| Crystal | Space group | Case | lab value | Method | Remark | Result |
|---|---|---|---|---|---|---|
| LiTl2HgBr5 | Cmc21 | - | - | r2SCAN+rVV10 | - | E_hull 23 meV/atom; cohesive energy per atom 2.59 eV per atom; ρ 6.30 g/cm³; ΔH_f (incl. SOC) -0.941 eV per atom |
| La6NiGe2S14 | P3 | - | - | DFT (r2SCAN) | - | hydrostatic pressure coefficient of the energy gap -19.3 meV/GPa; theoretical change in band gap per unit volumetric strain 1.22 eV; theoretical slope of the minimum direct gap vs. ln(V/V_0) 1.21 eV; relative change in magnetic moment per unit volumetric strain, (dM/M)/(dV/V) -0.02; hydrostatic bulk modulus 63.2 GPa |
| C2H5AsO2 | P1 | at 4 GPa | - | rVV10 | - | theoretical smallest direct gap 3.882 eV |
| Ba2CaLaTe4 | P2/m | - | - | r2SCAN+rVV10 | metallic, and in good metals electrons carry most of the heat | B/G 1.80; P-wave velocity V_P 3.65 km/s; transverse sound velocity 2.06 km/s; average elastic wave velocity v_m 2.30 km/s; Debye temperature θ_D 204 K; theoretical minimum κ_L 0.39 W m⁻¹ K⁻¹ |
| HgCoC4N4Se4 | I-4 | -1.6% biaxial strain in the (001) plane | - | DFT (LDA) | - | net magnetic moment μ 0.21 Bohr magnetons per atom |
| half-Heusler MgCuSb | - | - | volume = 19.55 Å³/atom (diffraction) | DFT (r2SCAN) | - | atomic volume 19.7 Å3/atom |
| Co2NiSb6 | P-31m | - | - | DFT (r2SCAN) | - | ΔH_f -0.06 eV per atom |
| Ag2CdBr2Cl2 | Pmn21 | - | - | r2SCAN+rVV10 | - | E_hull 100 meV/atom; cohesive energy per atom 2.65 eV per atom; ρ 4.79 g/cm³ |
| Nb(110)/MgO(001) stack | - | - | - | r2SCAN+rVV10 | - | vertical distance across the interface 2.58 angstrom |
| TiRh2 | Cmmm | - | - | DFT (r2SCAN) | - | free-carrier plasma energy without interband screening 4.85 eV; lowest of the three principal unscreened plasma energies 3.75 eV; energy of the lowest plasmon mode 9.72 eV; solar absorptance of an opaque sample 37 %; visible transmittance T_vis at a film thickness of 10 nm 11 %; hyperbolic window width 0.00 eV |
| HfCuGa | P-6m2 | - | - | DFT (r2SCAN) | - | electronic density of states N(E_F) with SO coupling 0.20 per eV per atom |
| Sr2IrIn2 | C2/m | - | - | DFT (r2SCAN) | - | atomic volume 28.9 Å3/atom |
| amorphous Cu74Ti26 | - | - | - | DFT (r2SCAN) | a learned potential made the glass; some cells are partly ordered | harmonic specific heat at 500 K 0.410 J/g·K; harmonic specific heat at 600 K 0.413 J/g·K |
| Ti10Ge3Si3 | P-62m | - | - | DFT (r2SCAN) | - | theoretical band-gap energy 0.00 eV |
| EuAcAl3O7 | P21 | - | - | DFT (r2SCAN) | - | μ_0M_s 0.49 T |
| Sc2RuIn | P4/mmm | - | - | DFT (r2SCAN) | - | absorption cross section per unit volume of a small sphere in water from 400 to 700 nm 14 μm²/μm³; absorption cross section per unit volume of a small sphere in water from 700 to 1350 nm 5.1 μm²/μm³ |
| Sr5Ag2O8 | I4/mmm | at 600 K | - | DFT (r2SCAN) | - | median phonon mean free path for heat conduction 6.6 nm; v_median of heat-carrying phonons 2.9 km/s; median lifetime of heat-carrying phonons 2.4 ps |
| Pd16S7(110) (I-43m)/TaB(001) (Cmcm) | - | - | - | r2SCAN+rVV10 | - | ideal work of separation (W_sep) 3.89 J/m²; closest atomic contact across the interface 2.07 angstrom; Φ(film) − Φ(substrate) 1.27 eV |
| Nb2Mo3 | R-3m | - | - | hybrid DFT (HSE06) | without LO-TO splitting | highest Γ-point phonon frequency 252 1/cm |
| Sr2PBr | I41/amd | - | - | DFT (LDA) | - | elastic Debye temperature θ_D 264.7 K |
| GaN (gallium nitride) | - | B-for-Ga substitution paired with an O-for-N substitution (BGa–ON) | - | hybrid DFT (HSE06) | - | M_tot (q = +1) 0 μ_B |
| Ca2SnO4 (calcium orthostannate) | Pbam | (101) facet | - | DFT (r2SCAN) | - | surface energy 1.17 J/m² |
| interstitial chlorine at the interface of Si0.5Ge0.5 grown on (001)-oriented silicon | - | 0.84×10¹⁴ per cm² | - | DFT (r2SCAN) | the alloy is an ordered stand-in | interfacial segregation energy (Si bulk reference) -0.07 eV; energy of segregation to the interface from within Si0.5Ge0.5 -0.01 eV |
| Cu2ZnGeSe4(101) (I-42m)/MgPSe3(0001) (R-3) | - | - | - | r2SCAN+rVV10 | - | ideal work of separation (W_sep) 0.20 J/m²; closest atomic contact across the interface 3.38 angstrom; dipole-induced potential shift at the interface 0.08 eV |
| CdO | Fm-3m | O vacancy, in the growth that favours it most | - | r2SCAN with HSE06 band edges | further charges may be stable; Its formation energy is below zero at every Fermi level, so either the crystal takes up this defect in bulk, or a competing phase that would limit it isn't listed | midgap formation energy -1.54 eV |
| In2AlSb3 | I-4m2 | - | - | r2SCAN+rVV10 and r2SCAN | signs depend on the cell's orientation | piezoelectric polarisation per unit strain, e15 -0.10 C/m²; piezoelectric polarisation per unit strain, e31 -0.09 C/m² |
| Au3Zn4 | Immm | - | - | DFT (r2SCAN) | - | electronic DOS at the Fermi energy 0.24 per eV per atom |
| KNbO(P2O7) | P21/c | - | - | r2SCAN+SOC | - | spin-splitting energy ΔE (VB) 0.00 meV; k-linear spin-splitting coefficient of the valence band 0.00 eV Å; conduction-band spin splitting Δ_c 0.00 meV; spin-splitting coefficient α for conduction electrons 0.00 eV Å |
| C20H8F10O4 | P-1 | - | - | r2SCAN+SOC | - | spin-splitting energy ΔE (VB) 0.00 meV; k-linear spin-splitting coefficient of the valence band 0.00 eV Å; conduction-band spin splitting Δ_c 0.00 meV; spin-splitting coefficient α for conduction electrons 0.00 eV Å |
| InAl2N3 | P-3m1 | - | - | PBEsol on HSE06 bands+SOC | - | in-plane (ab) hole mobility at room temperature 30.42 cm² V⁻¹ s⁻¹; μ_h (∥ c, 300 K) 80.26 cm² V⁻¹ s⁻¹; hole mobility along the stress direction at room temperature 30.42 cm² V⁻¹ s⁻¹; average hole mobility perpendicular to the stress at room temperature 55.34 cm² V⁻¹ s⁻¹ |
| PtNi5 | P4/mmm | on the lattice of CoNi5 | - | MACE-MPA-0 (machine-learned potential) | without LO-TO splitting | highest Γ-point phonon frequency 307 1/cm |
| C16H8Cl2Cu2N4O2 | P-1 | holes | - | r2SCAN+SOC | The undoped crystal's own electrons and holes change the coefficient by 10 μV/K or more up to 10¹⁹ per cm³ at 300 K, up to 10²⁰ at 600 K and up to 10²¹ at 900 K, and the second set's often at heavier doping and lower temperature too. Those values hang on the gap, and on giving electrons and holes the same relaxation time. r2SCAN usually makes a gap too narrow. HSE06 gives these bands a gap of 0.80 eV; The holes are so heavy that they may hop rather than move in bands, which the calculation assumes | thermoelectric power at 900 K and a carrier density of 1e+18 cm⁻³ 143 μV K⁻¹; thermoelectric power at 900 K and a carrier density of 1e+19 cm⁻³ 145 μV K⁻¹; thermoelectric power at 900 K and a carrier density of 1e+20 cm⁻³ 162 μV K⁻¹; thermoelectric power at 900 K and a carrier density of 1e+21 cm⁻³ 185 μV K⁻¹ |